Simulation summary

r²SCAN with spin-orbit coupling gives Ag2GaSe2I (space group Cc) a VBM spin splitting (r2SCAN) of 1 meV, a r2SCAN Rashba coefficient α_R at the valence band maximum of 0.08 eV Å, a uniaxial share of the spin texture around the valence band maximum, calculated with r2SCAN of 85 %, a r2SCAN overall share of valence-band-edge spins along a single axis of 85 % and a CBM spin splitting (r2SCAN) of 1 meV.
MACE-MPA-0 (machine-learned potential) gives 2H-SiC (space group P63mc) (-0.8% biaxial strain in the (11-20) plane) an average volume per atom of 10.5 Å3/atom. In experiments on unstrained SiC (P63mc), the volume is 10.34 Å³/atom (diffraction).
DFT (PBEsol) predicts that CuLi2Sb (space group F-43m) (-1% uniaxial strain along [111]) has a calculated E_g (direct) of 1.038 eV.
r²SCAN+U predicts that tetragonal spinel MnO4V2 (space group I41/a) has a formation energy from the elements of -2.42 eV/atom.
DFT (PBE) predicts that Al2C4Ti3W3 (space group P3m1) has an average volume per atom of 12.3 Å3/atom.
DFT (PBEsol) predicts that TaNb (space group P4/nmm) (on the lattice of TaMo) has an ab-plane ρ × λ of 4.199 10⁻¹⁶ Ω m² and a ρ_0λ along c of 4.059 10⁻¹⁶ Ω m².
r²SCAN+D4 predicts that As8S16 (space group P4) has a net spin moment of 0.00 Bohr magnetons per atom.
r²SCAN+rVV10 predicts that SSeSnTl2 (space group R3m) has a formation energy from the elements of -0.42 eV/atom.
the learned potential PET-MAD, at its own relaxed structure and not DFT's gives B2Ca2Na3Pt9 (space group R-3m) a volume V after geometry optimisation with a machine-learned force field of 16.74 Å3/atom, a MLIP formation energy (MLIP-relaxed structures) of -0.570 eV/atom and a ΔE_MLIP vs. competing phases (all phases MLIP-relaxed) of 121 meV per atom.
VASP (PBE+U) predicts that Pd(100)|NiO|NiO|MgO at −1% strain has a φ of 3.48 eV, an ordering energy of 73.0 meV and a work per unit area to separate the interface into two free surfaces of 0.780 J/m^2.
r2SCAN meta-GGA gives PSiV2 (space group Pmn21) an average volume per atom of 13.5 Å3/atom.
r²SCANh predicts that HgNa2O2 (space group I4/mmm) has an average volume per atom of 15.2 Å3/atom. In the lab, it shows a volume of 15.58 Å³/atom (diffraction).
r2SCAN meta-GGA predicts that cubic perovskite CsH3Mg has an average volume per atom of 15.3 Å3/atom.
r²SCAN+rVV10 predicts that BrSbTe (space group Pnma) has a minimum optical phonon frequency at q = 0 of 21 cm⁻¹, an ω_max(Γ) with LO–TO splitting of 180 cm⁻¹ and an average polar-mode frequency ⟨ω⟩ of 49 cm⁻¹.
HSE06@PBE predicts that rock-salt CsCl (space group Fm-3m) has a calculated energy band gap of 6.27 eV. Measurements on CsCl (CsCl type, Pm-3m) find a band gap of 8.3 eV (mostly low-temperature values).
VASP (LDA) gives thallium ejected from its lattice site in AlAs under an applied strain of −1% a minimum kinetic energy an atom needs to be displaced from its lattice site of 12.3 eV, a Frenkel pair energy of 5.80 eV, a barrier for return to the original site of 0.238 eV and a pair relaxation volume of -5.88 Å^3.
r²SCAN+rVV10 predicts that CsH3Zn (space group Immm) has a mass density of 3.17 g cm⁻³, an energy above the lowest-energy combination of other phases of 21 meV per atom and an E_coh of 2.13 eV/atom.
HSE06 hybrid DFT gives CeN6Sr2Ta2 (space group I4/mmm) a calculated energy band gap of 1.59 eV.
r²SCAN+rVV10 predicts that BeF4O4P2 (space group I4122) has a static ε_r of 1.9.
HSE06 hybrid DFT gives Ba2LaNbO6 (space group C2/m) a calculated energy band gap of 4.58 eV.
r²SCAN+rVV10 with independent particles and HSE06's gap, where absorption reaches 1 per μm predicts that KAgI2 (space group Cmc21) (gap: HSE06, wavelength: 589, thickness: 500) (remark: by direct transitions alone, 0.14 eV above the indirect gap) has an E(α = 1 μm⁻¹) of 3.41 eV.
DFT (PBE) predicts that Hf2TiN3 (space group P-3m1) (on the lattice of Hf2TiC3) has a calculated energy band gap of 0.00 eV.
r2SCAN meta-GGA gives Ba2Li7Pd (space group R3m) a mass density of 2.54 g cm⁻³, an energy above the lowest-energy combination of other phases of 40 meV per atom, an E_coh of 2.02 eV/atom and a density of states at the Fermi level of 0.54 per eV per atom.
r²SCAN+rVV10 predicts that PtSiTh (space group I41md) has a mass density of 11.91 g cm⁻³, an E_coh of 7.04 eV/atom and a density of states at the Fermi level of 0.70 per eV per atom.